DFT results

formula, symmetry, case, theory, result, experiment
C6H6S6, "P2_1/c, no. 14", -, rVV10, hole effective mass (harmonic mean over directions) 3.493 m₀, -
La5Re2O12, C2/m, -, DFT-r2SCAN, O 2p electron count per atom (filled states) 4.8; VBM-referenced center of mass of the occupied O 2p partial DOS -4.01 eV, -
Sr2CaGaN3, P4/mmm, -, DFT-r2SCAN, average volume per atom 18 Å3/atom, -
C16H13ClO2S, "P-1, no. 2", H vacancy (V_{H}), DFT-HSE06, (+/0) thermodynamic transition level above the valence band edge 0.33 eV; (+/0) thermodynamic transition level below the conduction band edge 3.14 eV; (0/-) thermodynamic transition level above the valence band edge 2.85 eV; (0/-) thermodynamic transition level below the conduction band edge 0.63 eV, -
tantalum vanadium indium carbide TaV3In2C2, "P3m1, no. 156", -, DFT-PBEsol, min. optical phonon freq. at Γ (imag. as negative) 68.98 cm^-1; phonon-limited basal-plane resistivity at 300 K 22.07 μΩ·cm; phonon-induced electrical resistivity in the c direction at 300 K 39.72 μΩ·cm; λ 0.292; electron mean free path λ (300 K) 5.820 nm, -
Ti4Ba2O9F2, "C2/m, no. 12", -, DFT-r2SCAN, theoretical VBM–CBM gap 2.9 eV, -
intermetallic V6MnRh, "Amm2, no. 38", -, DFT-r2SCAN, 11 component of the elastic stiffness tensor in Voigt notation 258 GPa; 12 component of the elastic stiffness tensor in Voigt notation 72.5 GPa; 13 component of the elastic stiffness tensor in Voigt notation 146 GPa; 22 component of the elastic stiffness tensor in Voigt notation 312 GPa; 23 component of the elastic stiffness tensor in Voigt notation 68.7 GPa; 33 component of the elastic stiffness tensor in Voigt notation 263 GPa, -
CuAuS4, P2/c, -, DFT-r2SCAN, effective mass of electrons 0.44 m₀, -
intermetallic BaCaMgAu2, "I-4m2, no. 119", -, DFT-r2SCAN, average volume per atom 28 Å3/atom, -
intermetallic Ba8AuSn2, "C2/m, no. 12", -, DFT-r2SCAN, "volume dependence of the magnetic moment, ∂ln m/∂ln V 1.42; bulk modulus 15.7 GPa", -
alpha-Sn, Fd-3m, -, BLYP, average volume per atom 39 Å3/atom, volume 34.19 Å³/atom (diffraction)
cubic indium phosphide, "F-43m, no. 216", under biaxial strain of +1% in the (110) plane, LDA+SOC, theoretical smallest direct gap 0.427 eV, unstrained InP (F-43m): band gap 1.35 eV (300 K)